Calculated properties

At the r2SCAN level, Hf3Nb3Sn2 (R32) shows a B_0 of 136 GPa.
At the r2SCAN+rVV10 level, CrSb(10-10) deposited on Zr(0001) shows an ideal work of separation (W_sep) of 2.78 J/m^2, a smallest cross-interface atomic separation of 2.87 Å and a work function of CrSb minus that of Zr of 0.52 eV.
At the r2SCAN+U level, FeSe2O5 (C2/c, #15) shows a mean combined spin moment of each Fe atom and the polarization it induces of 4 μ_B.
At the r2SCAN+U level, FeGeSbO6 (P-31c) shows a m_h* (ab plane) of 5.5 m₀ and a hole effective mass along [001] of 1.7 m₀.
According to r2SCAN, Rb2Zn(SeO4)2·6H2O (P2_1/c, #14) has an elastic stiffness C44 of 9.0 GPa, an elastic stiffness C55 of 14.4 GPa, an elastic stiffness C66 of 6.0 GPa, an elastic stiffness C15 of -5.7 GPa, an elastic stiffness C25 of 1.3 GPa and an elastic stiffness C35 of -2.2 GPa.
At the r2SCAN+DMFT at 600 K with J = 0.7 eV and a fixed double counting level, B2 FeCo (Pm-3m) (j: 0.7, double counting: fixed, bands: r2scan, kelvin: 600) shows a resistivity change with the assumed scattering rate scaled by 0.1 of 14 %, a DMFT power factor in the paramagnetic state at 600 K of 0.6 μW/(cm K²) and a paramagnetic DMFT electronic thermal conductivity at 600 K of 22.4 W/(m K).
At the r2SCAN level, Ta2NbRu (P4/mmm, #123) shows an average Bader volume of Ta of 15.6 Å^3, an average Bader volume of Nb of 15.7 Å^3 and an average Bader volume of Ru of 19.8 Å^3.
According to r2SCAN, ZrCr2Al4 (I4/mmm) has a largest spin magnetic moment in an atom-centered sphere of 2.79 μ_B.
According to SevenNet-0 (machine-learned potential), ordered Sn0.4Si0.1Ge0.5 (Cm, #8) has a volume per atom of 28.2 Å^3/atom.
According to r2SCAN, NiAgZn6 (P4/mmm, #123) has a ⟨q_Bader⟩(Ni) of -0.30 e, a ⟨q_Bader⟩(Ag) of -0.36 e and a ⟨q_Bader⟩(Zn) of 0.11 e.
According to r2SCAN+rVV10 with HSE06 band edges, a PbSe(110)/Rb2S(110) stack has a valence band discontinuity ΔE_v (positive if higher in PbSe) of 1.32 eV.
At the r2SCAN level, Sr2Pd6GeBi (C2/m, #12) shows a Pd–Ge nearest-neighbor distance of 2.46 Å, a Pd–Bi nearest-neighbor distance of 2.71 Å and a Sr–Pd nearest-neighbor distance of 3.19 Å.
According to r2SCAN+U, Nd4V5Si4O22 (P-1, #2) has an elastic stiffness C24 of 7.1 GPa, an elastic stiffness C25 of 5.2 GPa, an elastic stiffness C26 of 0.2 GPa, an elastic stiffness C34 of 4.0 GPa, an elastic stiffness C35 of 0.3 GPa and an elastic stiffness C36 of 0.3 GPa.
According to r2SCAN+U, Li3Cr3TiO8 (R-3m, #166) has a m_h* (ab plane) of 3.2 m₀ and a hole effective mass along [001] of 4.5 m₀.
At the r2SCAN level, Nb2Fe5AlB2 (P4/mbm, #127) shows a local magnetic moment on Nb of -0.06 μ_B.
At the r2SCAN level, the (010) surface of ZrTa2C3 (Immm) (ending in ZrTa2C3 over ZrTa2C3) shows a C surface-atom displacement along the outward normal, referenced to the slab center of 0.01 Å, a Ta surface-atom displacement along the outward normal, referenced to the slab center of -0.18 Å and a Zr surface-atom displacement along the outward normal, referenced to the slab center of 0.00 Å.
According to r2SCAN+rVV10, hexagonal CdSe(10-10) deposited on MgWO4(11-1) has an ideal work of separation (W_sep) of 0.41 J/m^2, a smallest cross-interface atomic separation of 2.33 Å and a dipole potential step across the interface of 0.05 eV.
According to r2SCAN, BaPb2AtF5 (P4/nmm, #129) has a hull distance of 0.0 meV/atom, a ρ of 7.60 g cm⁻³ and a formation energy with SOC of -2.709 eV/atom.
At the r2SCAN level, Y2Ru3Si5 (Ibam, #72) shows an ε_2^inter(3 eV) of 13 and an ε_2^inter(5 eV) of 12.
At the r2SCAN+U shifted to the HSE06 gap level, Ra2NiF6 (I4/mmm, #139) shows a n(0) of 1.61, an optical permittivity ε_opt of 2.58, a n(589 nm) of 1.62, a birefringence Δn at long wavelengths of 0.004, a birefringence value (Δn) at λ = 589 nm of 0.005 and an Abbe number of 81.
According to r2SCAN, Sr3Ga4 (Immm) has a Ga 4s PDOS per atom integrated over occupied states of 1.2, an E_F-referenced center of mass of the occupied Ga 4s partial DOS of -6.06 eV, a Ga 4p PDOS per atom integrated over occupied states of 2.7 and an E_F-referenced center of mass of the occupied Ga 4p partial DOS of -1.71 eV.
According to r2SCAN, the (10-10) surface of NbW2 (P-3m1, #164) (film thickness 11.7 Å) has an E_vac − E_F of 4.20 eV.
At the r2SCAN level, Gd2Zr2O7 (gadolinium zirconate) (C2/m, #12) shows an electron effective mass perpendicular to the ab plane of 0.57 m₀, an electron effective mass along the b axis of 0.60 m₀ and an effective mass of electrons along the crystallographic a axis of 0.65 m₀.
According to r2SCAN, Mg2Pd3Ga2 (C2/m, #12) has a formation energy from the elements of -0.64 eV/atom.
At the r2SCAN+rVV10 level, C7H9ClO3 (P2_1, #4) shows an electron effective mass along the b axis of 4.3 m₀.
At the r2SCAN+rVV10 level, NbC2H6SeCl5 (Cmc21) shows a volume per atom of 16.9 Å^3/atom. Experiment gives NbC2H6SeCl5 (Cmc21) a volume of 17.16 Å³/atom (120 K, diffraction).
According to rev-vdW-DF2, hexagonal Mn3Sn (P63/mmc) has a net magnetization of 2.40 μB/atom.
According to r2SCAN, Mg2Si2AsP3 (C2) (remark: signs depend on the cell's orientation) has a r32 (electronic contribution) of 2.24 pm/V, a r43 (electronic contribution) of 2.30 pm/V, a r61 (electronic contribution) of -2.23 pm/V, a r12 (electronic contribution) of -2.18 pm/V, a r41 (electronic contribution) of 1.66 pm/V and a r52 (electronic contribution) of 1.57 pm/V.
According to HSE06+BSE, ScAlO3 (scandium aluminate) (R-3c, #167) has an index of refraction at 589 nm (excitons included) of 2.091.
According to r2SCAN+rVV10, Ca3Ce2ThAs6 (C2/m, #12) has a calculated energy band gap of 0.70 eV.
According to r2SCAN, Pd4Zn (R-3m) has a volume per atom of 14.6 Å^3/atom.
At the r2SCAN level, ScMg3 (Pm-3m) shows a reflectance at a wavelength of 450 nm of 55 %, a reflectance at a wavelength of 550 nm of 48 %, a reflectance at a wavelength of 633 nm of 53 % and a reflectance at a wavelength of 650 nm of 56 %.